Within PBEsol+DMFT, tetragonal Li2MnSiSe4 (I-4) is found to have a calculated band gap of 3.08 eV. rhombohedral potassium barium phosphide KBa2P (R3m) was studied in HSE06, where its calculated band gap equals 0.00 eV. cubic indium niobium oxide InNbO4 (F-43m) was studied in GW (G0W0@HSE06), where its calculated band gap equals 7.09 eV. orthorhombic intermetallic Ti2CuZn3 (Fmmm) was studied in r²SCAN, where its calculated band gap equals 0.00 eV. orthorhombic CaC2O4 (Pmna) was studied in HSE06, where its calculated band gap equals 4.93 eV. tetragonal LiCuZnGeS4 (I-4) was studied in HSE06+D3, where its calculated band gap equals 2.61 eV. Within HSE06, fluorite-type PbF2 is found to have a calculated band gap of 5.72 eV. In experiments on PbF2 (Fm-3m), the band gap is 5.84 eV (298 K, reflectance). Within PBEsol, orthorhombic CdHg3STe3 (Amm2) is found to have a calculated band gap of 0.00 eV. Within r²SCAN, KAl3(SO4)2(OH)6 (R-3m) is found to have a calculated band gap of 6.52 eV. orthorhombic In2Al2PSb3 (Pmm2) was studied in HSE06, where its calculated band gap equals 1.02 eV. A random alloy of InSb0.933N0.067 (F-43m) was studied in HSE06, where its calculated band gap equals 0.00 eV. orthorhombic intermetallic Sc2AgZn (Cmcm) was studied in r²SCAN, where its calculated band gap equals 0.00 eV.